DFT results

Compound & Symmetry & Theory & Electrical resistivity at 300 K [μΩ·cm] & observed \\
\hline
orthorhombic OsB$_2$ & Pmmn & PBEsol & 25.2 & resistivity 36 μΩ cm (orthorhombic, ceramic, 300 K, four-probe ac resistivity) \\